When CaSiC [Cmcm] is calculated with r2SCAN+rVV10, the volumetric mass density is 2.90 g/cm3, the decomposition energy (negative if stable) is 206 meV atom⁻¹, the E_coh is 5.14 eV per atom and the DOS at EF is 0.14 per eV per atom.
We ran r²SCAN on Ag2Fe2S5Zn [Cc, No. 9] and found that its maximum local moment m_max is 3.47 Bohr magnetons, its saturation magnetization is 0.00 T and its energy advantage of parallel spin alignment over the best alternative arrangement is -354 meV per magnetic atom.
We ran PBE+U on Ca4Mn6O13 [Fmm2, No. 42] and found that its maximum site-projected spin moment is 3.690 Bohr magnetons.
When NbO2(ClO2) [Ima2] is calculated with r2SCAN+rVV10, the atomic volume is 15 Å³/atom.
We ran r2SCAN with spin-orbit coupling, by independent particles and with the shift to HSE06's gap, where absorption reaches 1 per μm on Cl4Mg2Te2W [P3m1, No. 156] (gap: HSE06, wavelength: 589, thickness: 500) and found that its photon energy at α = 1 × 10⁴ cm⁻¹ including spin-orbit coupling (SOC) is 1.03 eV.
When AuBiCa [P6_3/mmc, No. 194] is calculated with r²SCAN, the enthalpy of formation is -0.7 eV per atom.
We ran r²SCAN on RbFe3Ni2As2 [R-3m] and found that its calculated band gap Eg is 0.0 eV.
We ran PET-OMAD-S (machine-learned potential) on CuPt-ordered InAlP2 [R3m] and found that its enthalpy of formation is -0.4 eV per atom.
We ran r²SCAN on IrSi2V5 [P-4m2, No. 115] and found that its magnetic moment is 0.0 μB/atom.
When F3FeK [Cmmm, No. 65] is calculated with r2SCAN+U, the atomic volume is 14 Å³/atom. Measurements on F3FeK (Pm-3m) find a volume of 13.98 Å³/atom (diffraction).
We ran r2SCAN+U on Fe4O11Sr4 [I4/mmm, No. 139] and found that its atomic volume is 12 Å³/atom. Experimentally, Fe4O11Sr4 (Cmmm) has a volume of 12.17 Å³/atom (diffraction).
When Hf2N4TiZr [I-4m2, No. 119] is calculated with GGA-PBEsol, the lowest optical-branch frequency at the BZ center (negative for an imaginary mode) is 127.3 1/cm, the phonon resistivity ρph perpendicular to c at room temperature is 16.96 micro-ohm cm, the c-axis ρe-ph at room temperature is 22.08 micro-ohm cm, the electron-phonon coupling strength λ is 0.804 and the electronic MFP λe (T = 300 K) is 4.089 nm.
We ran G0W0 from r2SCAN on FLuO [R-3m, No. 166] and found that its calculated minimum direct gap minus fundamental gap from G0W0, excluding exciton binding is 0.14 eV.
When FeTa2VO8 [Imm2] is calculated with r2SCAN+U, the enthalpy of formation is -2.8 eV per atom.
When AlInN2 [P3m1, No. 156] ((0001) in-plane biaxial strain of +1.6%) is calculated with SevenNet-l3i5 (machine-learned potential), the atomic volume is 14 Å³/atom.
When LiMgH3 [R-3] is calculated with HSE06, the calculated smallest direct band-gap energy Eg,dir is 5.23 eV.
We ran GW (G0W0 from PBE) on AlAs2B [P-4m2, No. 115] and found that its calculated band gap Eg is 1.2 eV.
When MoTi [Pm-3m, No. 221] is calculated with PET-OMAD-S (machine-learned potential), the longitudinal wave speed cL in a polycrystal is 4.856 km/s, the transverse acoustic velocity vT in polycrystalline form is 1.497 km/s and the Debye temperature derived from elastic moduli is 204.6 K.
When RbPbBr3 [P4/mbm] is calculated with HSE06, the calculated smallest direct band-gap energy Eg,dir is 2.45 eV.
We ran HSE06 on beta-CK2O3 and found that its calculated band gap Eg is 5.8 eV.
When La(OH)3·H2O [Pm] is calculated with r2SCAN+D4, the calculated smallest direct band-gap energy Eg,dir is 5.16 eV.
When BaAc2PtO5 [C2/m] is calculated with r²SCAN, the volumetric mass density is 8.84 g/cm3, the decomposition energy (negative if stable) is 203 meV atom⁻¹ and the E_coh is 5.86 eV per atom.
We ran r2SCAN+U on AsLiMn2O6 [P-1, No. 2] and found that its maximum local moment m_max is 3.29 Bohr magnetons and its energy advantage of parallel spin alignment over the best alternative arrangement is -43 meV per magnetic atom.
When In2PAs [P-4m2] (at 1 GPa) is calculated with HSE06, the calculated band gap Eg is 0.5 eV.
We ran r2SCAN, of the electrons alone, at long wavelengths on zircon-type BO4Ta and found that its RI is 2.186 and its linear birefringence is 0.005.
When Ti2MoB4 [Pmmn] is calculated with r²SCAN, the enthalpy of formation is -0.9 eV per atom.
When half-Heusler GePtZr [F-43m, No. 216] (fixed TiPtGe cell) is calculated with GW (G0W0 from PBE), the calculated Eg (direct) is 2.543 eV.
We ran GGA-PBEsol on Ir2TiW [P4/mmm, No. 123] and found that its N(E) within ~0.2 eV of EF is 0.827 states/eV per atom, its mean magnitude of the group velocity on the Fermi surface is 4.206 10⁵ m/s, its G_Hill is 125.6 GPa, its isotropic Young's modulus in the Voigt–Reuss–Hill (VRH) scheme is 330.1 GPa, its C11 is 534.1 GPa and its C12 is 143.4 GPa.
When BaCd2 [Fd-3m, No. 227] is calculated with r²SCAN, the magnetic moment is 0.0 μB/atom.
We ran PBEsol, quasi-harmonic to first order on Li4Ni3Zn3 [R3m, No. 160] and found that its average linear thermal expansion coefficient at room temperature (PBEsol) is 20.2 ×10⁻⁶ K⁻¹ and its Grüneisen γ (PBEsol, 300 K) is 1.55.
We ran HSE06 on BrCs3Po [P3m1, No. 156] and found that its calculated smallest direct band-gap energy Eg,dir is 2.29 eV.
When β-cristobalite O2Si [I-42d, No. 122] (+2% [001] uniaxial strain, lateral dimensions fixed) is calculated with r²SCAN, the CBM effective mass is 0.54 m_e. In experiments on O2Si (amorphous), the electron mass is 0.5 m_e (film, tunnelling effective mass, thermally grown thin oxide, Fowler-Nordheim tunnelling).